First-principles data

With r²SCAN+rVV10, we obtain for Na₃Sc₃NpSe₈ (space group R-3m, rhombohedral) an energy above hull of 26 meV/atom, a cohesive energy of 4.62 eV/atom, a density of 4.84 g/cm³ and a formation energy with spin-orbit coupling of -1.778 eV/atom.
With r²SCAN, we obtain for MnNiSi₂ (space group P2₁, monoclinic) a quadrupole coupling size (Ni) of 8.19 MHz and a highest NQR line (Ni) of 4.16 MHz.
With r²SCAN, we obtain for NiSnS (space group Pca2₁, orthorhombic) a bulk modulus of 109 GPa.
With r²SCAN, we obtain for Cu₂CdSnSSe₃ (space group Cm, monoclinic) (+1% uniaxial deformation along [010]) (remark: without LO-TO splitting) a top optical phonon of 310 cm⁻¹.
Experimentally, CaSiO3 (C2/c) has a volume of 13.27 Å³/atom (diffraction). With r²SCAN, we obtain for two-layer pseudowollastonite (CaSiO3) (space group C2/c) a volume of 13.2 Å³ per atom.
Calculations on Pb₅SnS₄Se₂ (space group P-3m1, trigonal) ((11-20) plane strained biaxially by -1.2%) with PBEsol yield a lowest optical phonon at the zone centre (negative if imaginary) of 22.02 cm⁻¹.
Calculations on LaAu₅In (space group I-4m2, tetragonal) with r²SCAN yield a mean Bader basin volume (La) of 20.9 Å³, a mean Bader basin volume (Au) of 21.4 Å³ and a mean Bader basin volume (In) of 16.2 Å³.
With r²SCAN, we obtain for RbCaAuS₂ (space group Cmme, orthorhombic) a calculated smallest direct gap of 2.810 eV.
Calculations on RhPdSi₂ (space group Pmc2₁, orthorhombic) with r²SCAN yield a resistivity times mean free path along worst axis of 38.9 ×10⁻¹⁶ Ω m².
With r²SCAN+rVV10, we obtain for the hexagonal Co (0001)/MoSi₂ (001) interface, fit 2 a work of separation of 4.03 J/m², a shortest distance across of 2.18 Å and a contact potential of 0.571 eV.
Calculations on La₂Zn₃ (space group P-3m1, trigonal) with HSEsol+SOC yield a density of states within about 0.2 eV of the Fermi level of 0.663 states/eV per atom.
Calculations on Cs6Cd2O5 (space group Cm) with r²SCAN+rVV10 yield an energy of formation of -1.26 eV per atom.
Calculations on CaYPt₄ (space group F-43m, cubic) with r²SCAN yield a colour CIELAB (L*) of 79, a colour CIELAB (a*) of -2, a colour CIELAB (b*) of -2 and a colour CIELAB (C*) of 3.
Calculations on double perovskite Sr₂HoRuO₆ (temperature: 600 K) with r²SCAN yield a frequency below which heat is carried (50%) of 60 cm-1 and a frequency below which heat is carried (90%) of 185 cm-1.
With r²SCAN, we obtain for KBi₂CuS₄ (space group Cmc2₁, orthorhombic) a shear modulus of 20.2 GPa, a Young's modulus of 49.4 GPa, a Poisson ratio of 0.23, a density of 5.41 g/cm³, a hydrostatic bulk modulus of 27.8 GPa and a universal anisotropy index of 0.73.
Calculations on a (101)-oriented Nb₅Ir₄Pd surface (space group P4/mmm, tetragonal) (d_slab = 8.4 Å) with HSE06 yield a calculated band gap of 0.00 eV.
Calculations on Ba₂SrIn₂ (space group P4/mbm, tetragonal) with r²SCAN yield a field gradient Vzz (Ba) of 9.61 ×10²¹ V/m², a field gradient's asymmetry (Ba) of 0.12, a quadrupole coupling size (Ba) of 54.9 MHz, a highest NQR line (Ba) of 27.5 MHz, a field gradient Vzz (Sr) of 4.22 ×10²¹ V/m² and a field gradient's asymmetry (Sr) of 0.18.
Calculations on LiCu₂VSe₄ (space group P-42m, tetragonal) with r²SCAN shifted to the HSE06 gap yield a refractive index at 589 nm (across c) of 3.12 and a refractive index at 589 nm (along c) of 2.65.
Calculations on Ca₂GaGeAs (space group P2₁/m, monoclinic) with r²SCAN+rVV10 yield a field gradient Vzz (Ga) of 13.4 ×10²¹ V/m², a field gradient's asymmetry (Ga) of 0.09, a quadrupole coupling size (Ga) of 55.4 MHz, a highest NQR line (Ga) of 27.7 MHz, a field gradient Vzz (Ge) of -2.82 ×10²¹ V/m² and a field gradient's asymmetry (Ge) of 0.24.
In the lab, unstrained IrSn (NiAs type, P63/mmc) shows a = 3.988, c = 5.567 Å (298 K). With r²SCAN, we obtain for NiAs-type IrSn ((11-20) plane strained biaxially by +1.5%) a lattice constant a of 4.017 Å, a lattice constant c of 5.714 Å, a density of 13.17 g/cm³, a mean distance to the nearest neighbour of 2.705 Å, a shortest distance from Ir to its first shell of neighbours of 2.705 Å and a longest distance from Ir to its first shell of neighbours of 2.857 Å.
Calculations on Cs4Rb3TlI8 (space group R-3m) with r²SCAN+rVV10 yield a field gradient Vzz (Rb) of 0.90 ×10²¹ V/m², a field gradient's asymmetry (Rb) of 0.38, a quadrupole coupling size (Rb) of 2.91 MHz, a highest NQR line (Rb) of 1.49 MHz, a field gradient Vzz (Tl) of 1.07 ×10²¹ V/m² and a field gradient's asymmetry (Tl) of 0.00.
Calculations on CaLaMgTaO₆ (space group Pc, monoclinic) with r²SCAN yield a cohesive energy with spin-orbit coupling of 6.62 eV/atom.
With r²SCAN+DMFT at 600 K, we obtain for BaSrHfNbO₆ (space group F-43m, cubic) (double counting: following, kelvin: 600) a magnetic ions' share of the states at the poorer edge of the gap by DMFT, taken as 0 if there is no gap or a wide band sets it of 0.00 %.
With r²SCAN, we obtain for ScVCo₂Sb₂ (space group Pmn2₁, orthorhombic) a mean Bader charge (Sc) of 1.51 e, a mean Bader charge (V) of 1.08 e, a mean Bader charge (Co) of -0.83 e and a mean Bader charge (Sb) of -0.47 e.
When KFeO2 (Pbca) is measured, the ordered moment is 3.91 μB (for Fe, neutron powder diffraction). With r²SCAN+U, we obtain for KFeO₂ (space group P2₁2₁2₁, orthorhombic) a largest atomic moment of 3.68 μB, a magnetisation of 0.00 T and a lead of parallel spins over the best other order of -307 meV per magnetic atom.
Calculations on Cr₃Zn₃O₈ (space group R-3m, rhombohedral) (parallel spins) with PBEsol yield a volume of 10.3 Å³ per atom.
With r²SCAN, we obtain for a (100)-oriented Hf₃ZrNb₂Al₂ surface (space group Pmmm, orthorhombic) a surface energy of 1.93 J/m².
Calculations on Ti₂Nb₂N₃ (space group C2/m, monoclinic) with MACE-MPA-0 (machine-learned potential) yield a lowest optical phonon at the zone centre (negative if imaginary) of 157.1 cm⁻¹.
With r²SCAN, we obtain for LuIrSi (space group Pnma) a permittivity at 633 nm (ε1) of 6.7 and a permittivity at 633 nm (ε2) of 13.
Calculations on CrRu₄Al₃ (space group P4/mmm, tetragonal) with r²SCAN yield a mean Bader basin volume (Cr) of 9.5 Å³, a mean Bader basin volume (Ru) of 20.3 Å³ and a mean Bader basin volume (Al) of 5.0 Å³.
With phonons at Γ and the response to a field (r²SCAN+rVV10), we obtain for Cu₂InAlTe₄ (space group I-4, tetragonal) a static permittivity, as AMSET was given it of 11.7 and a polar phonon's effective energy of 23 meV.
Calculations on Ba2AuAl (space group R3m) with r²SCAN+rVV10 yield a density of 5.17 g/cm³.